First-principles data

Crystal & Symmetry & Case & measured & Theory & Calculated VBM–CBM gap [eV] \\
\hline
Ag$_2$Ge$_2$LaSr(11-20) surface & P-3m1, #164 & 6.8 Å thick layer & - & HSE06 hybrid DFT & 0.0 \\
In$_2$S$_6$Zn$_3$ & P3m1, #156 & - & optical gap = 2.74 eV (extrapolated as for an indirect gap, at room temperature, by diffuse reflectance, on a powder) & HSE06 hybrid DFT & 0.8 \\